DFT results

Crystal  Symmetry  Case  Theory  Remark  Result  measured
tetragonal V₂Sn  I4/mmm, tetragonal  +2% biaxial strain in the (100) plane  DFT (PBEsol)  -  lowest q = 0 optical phonon frequency ν_opt (minus sign if imaginary) 165.2 cm-1  -
SmAsO4  I41/a  +0.8% biaxial strain in the (001) plane  HSE12  -  highest spin magnetic moment among all atomic sites 4.974 μB; strain energy per atom 1.314 meV per atom; ⟨σ_∥⟩ (tension positive) 2.088 GPa  -
cubic PdAl₂  Fm3̄m, cubic  +1.2% biaxial strain in the (001) plane  MEAM (force field)  -  V/N 15.8 A^3/atom  -
orthorhombic Cd₃(BO₃)(PO₄)  Pna2₁, orthorhombic  -  HSE06 hybrid DFT  -  theoretical VBM–CBM gap 3.91 eV  -
tetragonal La₂NbIr₄Si₃  P4̄m2, tetragonal  -  r2SCAN meta-GGA  -  magnitude of C_Q(Nb) 41.6 MHz; highest Nb NQR frequency 6.93 MHz  -
orthorhombic Sr₂MnO₃  Immm, orthorhombic  -  rMS-RPBEl  -  DOS within ~0.2 eV of E_F 0.121 states/eV per atom; spin polarisation in the vicinity of the Fermi level 8.34 %; highest spin magnetic moment among all atomic sites 3.281 μB  -
cubic CrCu₃  Fm3̄m, cubic  -  MACE-MPA-0 (machine-learned potential)  not the ground state  lowest q = 0 optical phonon frequency ν_opt (minus sign if imaginary) 148.1 cm-1  -
trigonal Ba₃Ag₂Zn₂P₄  P3̄m1, trigonal  electrons as charge carriers  r2SCAN with spin–orbit coupling  The undoped crystal's own electrons and holes change the coefficient by 10 μV/K or more up to 10²⁰ per cm³ at 300 K, up to 10²⁰ at 600 K and up to 10²⁰ at 900 K, and the second set's often at heavier doping and lower temperature too. Those values, of which some even have their sign reversed, hang on the overlap, and on giving electrons and holes the same relaxation time. r2SCAN can close a real gap  thermoelectric power (TEP) at 600 K with doping of 1e+21 per cubic centimetre -70 μV/K  -
monoclinic Sr₃Ni₂Sn₃  C2/m, monoclinic  -  r2SCAN meta-GGA  -  nearest-neighbour Ni–Sn distance 2.51 angstrom; nearest-neighbour Sr–Ni distance 2.89 angstrom; nearest-neighbour Sr–Sn distance 3.47 angstrom  -
alpha-quartz SiO₂  P3₂21, trigonal  C–F defect pair (C_Si–Fᵢ)  HSE06 hybrid DFT  C_Si–F_i(0) can rearrange into a lower defect; C_Si–F_i can rearrange into a lower defect  total magnetisation (charge state 0) 1 μB  -
monoclinic InGa₂Te₃  C2/m, monoclinic  -  r2SCAN+rVV10  -  average electron effective mass 0.31 m₀  -
wurtzite AlN  P63mc  -  r2SCAN meta-GGA  -  G (polycrystalline average) 134 GPa; Young's modulus of a randomly oriented polycrystal 332 GPa; second-order elastic constant C11 412 GPa; second-order elastic constant C33 387 GPa; second-order elastic constant C44 124 GPa; second-order elastic constant C66 137 GPa  shear modulus = 130.8 GPa, Young's modulus = 300 GPa (ceramic, 95% purity, zero open porosity), C11 = 410 GPa, C33 = 395 GPa (wurtzite), C44 = 125 GPa (wurtzite, 298 K), C66 = 130 GPa
trigonal EuGeTeO₆  P312, trigonal  -  r2SCAN meta-GGA  -  net spin moment 0.00 μB per atom  -
monoclinic Zn₃TeS₂  Cc, monoclinic  substitutional Ni on the Zn site (Ni_Zn), site 4a at 0.04 0.4 0.03, in the growth that favours it most  r2SCAN with HSE06 band edges  -  formation energy with the Fermi level at midgap 0.47 eV  -
trigonal U₂N₂S  P3̄m1, trigonal  -  r2SCAN meta-GGA  -  N_6d(E_F) of U in states/(eV·U atom) 0.14; N_5f(E_F) of U in states/(eV·U atom) 1.79; N_2p(E_F) of N in states/(eV·N atom) 0.032; N_3p(E_F) of S in states/(eV·S atom) 0.070  -
Li3WO3F3  R3  -  PET-OMat-S+D3(BJ) (machine-learned potential)  -  lowest q = 0 optical phonon frequency ν_opt (minus sign if imaginary) 139.6 cm-1  -